First-principles data

At the r2SCAN+U shifted to the HSE06 gap level, Ag2MnF8 [P-3m1] shows a refractive index perpendicular to the c axis at 589 nm of 1.92 and a refractive index along the c axis at 589 nm of 4.50.
At the r2SCAN level, rhombohedral rubidium zinc plutonium fluoride (Rb2Zn3PuF12) [No. 166] shows an average volume per atom of 14.8 Å^3/atom.
At the r2SCAN level, WMoC2 [Pmm2] shows a DOS at the Fermi level (SOC included) of 0.17 per eV per atom.
According to r2SCAN with HSE06 band edges, an O vacancy in tetragonal tin oxide (Sn3O4) [No. 135] (8g position, fractional coordinates 0.33, 0.83, 0.25, growth environment where the defect forms most readily) (remark: further charges may be stable) has an E_f(q = +2, EF = E_VBM) of 0.15 eV, an E_f(q = +1, EF = E_VBM) of 0.69 eV, an E_f(q = 0, EF = E_VBM) of 1.36 eV, an E_f(q = -1, EF = E_VBM) of 3.35 eV and an E_f(q = -2, EF = E_VBM) of 5.62 eV.
According to PBEsol, tetragonal CaGeAs2 [No. 122] has a theoretical density of 4.372 g cm⁻³, a ⟨dNN⟩ of 2.546 Å, a unit-cell edge length a of 6.936 Å, a lattice parameter c of 8.292 Å and a mean distance d_avg of the 4 nearest atoms from the Ca site of 2.953 Å.
At the r2SCAN+rVV10 shifted to the HSE06 gap level, LiIn3Cl6 [Fm-3m] shows an optical absorption edge at 10 μm⁻¹ (direct transitions only) of 4.78 eV, an α at 589 nm (direct transitions only) of 0.00 per μm and a η_max of an ideal 0.5 μm thick solar cell (direct transitions only) of 0.0 %.
According to r2SCAN, a (110)-oriented surface of tetragonal ScMn4Al8 intermetallic [No. 139] (2 Al termination above 2 Al and ScMn2) has an electron work function of 4.42 eV.
According to Boltzmann equation in PET-MAD, on a structure that the potential relaxed and DFT didn't, ZnO [Fm-3m] (temperature: 300) has a ratio of coherences' conductivity κC to total lattice thermal conductivity at 300 K (Boltzmann equation, machine-learned force field) of 4.22 %, a relative weight of the four-phonon channel in the scattering of phonons that carry heat, from MLIP-based Boltzmann transport at 300 K of 14.5 %, a phonon MFP at 50% of cumulative κL at 300 K from the Boltzmann transport equation with an MLIP of 22.8 nm, a κL along a at 300 K (MLIP, BTE) of 10.97 W/mK, a lattice thermal conductivity along the b axis at 300 K from the Boltzmann transport equation with a machine-learning potential of 10.97 W/mK and a lattice contribution to the c-axis thermal conductivity at 300 K from Boltzmann transport theory with a machine learning potential (MLP) of 10.97 W/mK. As measured, ZnO (P63mc) has a thermal conductivity of 55 W/(m K) (along c, 295 K, time-domain thermoreflectance). As measured, ZnO (wurtzite, P63mc) has a thermal conductivity of 60 W/(m K) (in the basal plane).
According to r2SCAN, rhombohedral tungsten oxide (WO3) [No. 167] has an average volume per atom of 13.1 Å^3/atom. As measured, WO3 (P21/c) has a volume of 13.24 Å³/atom (diffraction).
According to r2SCAN, orthorhombic gold ruthenium oxide (AuRuO2) [No. 31] has an average volume per atom of 12.5 Å^3/atom.
At the LAK level, C14 TiCr2 [No. 194] shows an average volume per atom of 15.8 Å^3/atom. In the lab, TiCr2 (P63/mmc) shows a volume of 14.05 Å³/atom (diffraction).
According to LDA, the (001) surface of K2HgCl4 [C2/m] (13.8 Å film) has a conduction band minimum below the vacuum level of 3.36 eV.